First-principles data

We ran r²SCAN+rVV10 and r²SCAN on ordered Mg0.6Hg0.4Se (No. 119) and found that its strongest Raman line is 72 cm-1, its strongest Raman line percent of area is 27, its strongest Raman line efficiency is 480 ×10⁻⁹ per cm per sr, its total Raman efficiency is 1800 ×10⁻⁹ per cm per sr and its mean electronic permittivity is 6.31.
We ran DFT-r2SCAN on V(010) (No. 51) (outermost layer V, subsurface V) and found that its work function is 5.03 eV. When V (Im-3m) is measured, the work function is 4.44 eV (contact potential).
We ran DFT-r2SCAN on Ac2Ti2O7 (Cmc21) and found that its energy above hull is 0.0 meV/atom, its cohesive energy is 6.94 eV/atom, its density is 7.51 g/cm³ and its formation energy with spin-orbit coupling is -3.635 eV/atom.
We ran r²SCAN+rVV10 on K2Po5 (No. 12) and found that its colour CIELAB (L*) is 74, its colour CIELAB (a*) is 0.00, its colour CIELAB (b*) is -2 and its colour CIELAB (C*) is 2.
When NaSi2N3 (No. 36) is calculated with DFT-HSE06, the magnetic moment is 0.00 μB/atom.
We ran DFT-r2SCAN on Sc4MgPd3 (P4/mmm) and found that its bulk modulus is 96 GPa.
When W3TeSe5 (No. 36) is calculated with r²SCAN+rVV10, the formation energy is -0.52 eV/atom.
We ran DFT-r2SCAN on Ca2Pt4AuSi3 (P-4m2) and found that its absorption of a small sphere in water (400 to 700 nm) is 25 μm²/μm³ and its absorption of a small sphere in water (700 to 1350 nm) is 5.7 μm²/μm³.
We ran r²SCAN+U on a neutral oxygen monovacancy (V_O) in barium yttrium manganese oxide BaYMn2O5 (No. 129) (O-rich chemical potentials, position 8j, (x, y, z) = (0.01, 0.01, 0.68)) and found that its unrelaxed formation energy is 5.17 eV and its change of net moment is 0.4 μB.
When GaF3 (R-3c) is calculated with DFT-r2SCAN, the electron Frohlich coupling is 3.18, the electron polaron binding is 191 meV, the electron polaron mass is 1.0 m_e and the mean longitudinal polar phonon is 58 meV.
We ran DFT-r2SCAN on Pd (No. 225) and found that its magnetisation is 0.32 T and its spin polarisation at Fermi level is -79 %.
We ran r²SCAN + spin-orbit coupling on K4Ti2(O2)2F8·H2O (No. 15) and found that its r2SCAN gap with the coupling is 3.18 eV.
We ran DFT-HSE06 on the potassium gold selenide KAuSe2 (No. 127) and found that its calculated least direct gap is 1.90 eV, its calculated band gap with spin-orbit coupling is 1.60 eV and its calculated least direct gap with spin-orbit coupling is 1.86 eV.
We ran r²SCAN shifted to the HSE06 gap on LiSrLaTeO6 (No. 216) and found that its refractive index at long wavelengths is 1.93, its electronic permittivity is 3.72, its refractive index at 589 nm is 1.96, its Abbe number is 47, its onset of direct absorption at 1 per μm is 5.71 eV and its calculated onset above band gap is 0.18 eV.
When Ba4CaSb3O12 (Im-3m) is calculated with DFT-r2SCAN, the electrons per atom (filled shells, Ba 5p) is 5.9, the band centre from the Fermi level (filled shells, Ba 5p) is -13.88 eV, the electrons per atom (filled shells, Sb 5s) is 0.9, the band centre from the Fermi level (filled shells, Sb 5s) is -10.00 eV, the electrons per atom (filled shells, Sb 5p) is 1.1 and the band centre from the Fermi level (filled shells, Sb 5p) is -7.46 eV.
When the strontium magnesium copper arsenide Sr3Mg2Cu2As4 (No. 164) (600 K) is calculated with DFT-r2SCAN, the lattice thermal conductivity (a) is 2.2 W/(m K), the lattice thermal conductivity (b) is 2.2 W/(m K) and the lattice thermal conductivity (c) is 1.6 W/(m K).
We ran r²SCAN+rVV10 and r²SCAN on ordered AgInSe0.5S1.5 (No. 5) and found that its elastic constant (C44) is 17.9 GPa, its elastic constant (C55) is 11.4 GPa, its elastic constant (C66) is 19.7 GPa, its elastic constant (C15) is -7.0 GPa, its elastic constant (C25) is -0.6 GPa and its elastic constant (C35) is 3.7 GPa.
When the sodium iron oxide NaFeO2 (No. 33) is calculated with r²SCAN+U, the elastic constant (C44) is 37.1 GPa, the elastic constant (C55) is 24.5 GPa and the elastic constant (C66) is 36.8 GPa.
We ran r²SCAN + spin-orbit coupling on free holes in calcium tantalum oxide Ca4Ta2O9 (No. 165) (remark: The holes are so heavy that they may hop rather than move in bands, which the calculation assumes) and found that its Seebeck coefficient at 900 K (doping 1e+18 per cm³) is 857 μV/K, its Seebeck coefficient at 900 K (doping 1e+19 per cm³) is 658 μV/K, its Seebeck coefficient at 900 K (doping 1e+20 per cm³) is 460 μV/K and its Seebeck coefficient at 900 K (doping 1e+21 per cm³) is 260 μV/K.
When BaPtAl9 intermetallic (No. 194) is calculated with DFT-r2SCAN, the interband ε2 (3 eV) is 20 and the interband ε2 (5 eV) is 4.4.
When Ti2Pd3Ag intermetallic (No. 123) is calculated with MACE-MPA-0 (machine-learned potential), the shear modulus (Hill average) is 34.96 GPa, the Young's modulus (Hill average) is 95.84 GPa, the elastic constant C11 is 161.3 GPa, the elastic constant C12 is 87.76 GPa, the elastic constant C13 is 113.3 GPa and the elastic constant C33 is 167.3 GPa.
When cavoite (CaV3O7) is calculated with r²SCAN+U, the hole mass (along c) is 4.3 m_e and the hole mass (along b) is 23 m_e.
We ran r²SCAN with HSE06 band edges on Cr on Bi's site in Sr4Bi2O9 (P21/c) (site 4e at 0.33 0.51 0.84, in equilibrium with the phases into which the crystal would decompose) (remark: further charges may be stable) and found that its formation energy with Fermi level in mid gap is 0.18 eV.
When the chromium boride Cr3B4 (No. 71) is calculated with r²SCAN, quasi-harmonic to first order, the mean linear thermal expansion at 300 K by r2SCAN is 6.0 10⁻⁶/K, the mean linear thermal expansion from 300 to 1000 K by r2SCAN is 7.6 10⁻⁶/K, the mean Grüneisen parameter at 300 K by r2SCAN is 1.09 and the thermal pressure coefficient at 300 K by r2SCAN is 3.67 MPa/K. Measurements on it find a linear thermal expansion coefficient of 11.8 10⁻⁶/K (300 to 1300 K).
We ran DFT (LDA) on AlAg5Zn2 (I4/mmm) (remark: doubtful: the k-mesh, or the interpolation on it, may be too coarse) and found that its density of states within about 0.2 eV of the Fermi level is 0.229 states/eV per atom.
When the strontium lanthanum silver sulfide SrLaAgS3 (No. 63) is calculated with DFT-HSE06, the calculated band gap is 2.72 eV.
We ran DFT-r2SCAN on MgTi2Au intermetallic (No. 47) and found that its volume is 17.2 Å³/atom.
We ran DFT-r2SCAN on RhPd2 intermetallic (No. 139) and found that its shear modulus is 89 GPa and its Young's modulus is 232 GPa.
When a carbon–oxygen defect pair (C_i–O_i) in 4H-SiC (No. 186) is calculated with DFT-HSE06, the transition level above valence band (-1/-2) is 2.93 eV and the transition level below conduction band (-1/-2) is 0.21 eV.
When the zirconium niobium aluminum carbide Zr3NbAl2C2 (No. 156) is calculated with DFT-r2SCAN, the volume is 16.6 Å³/atom.
We ran HSE06+D3 on D03 Fe3Ga and found that its formation energy is -0.10 eV/atom.
When rock salt InAs (No. 225) is calculated with optB88-vdW, the volume is 24.4 Å³/atom. Experiment gives InAs (F-43m) a volume of 27.79 Å³/atom (diffraction).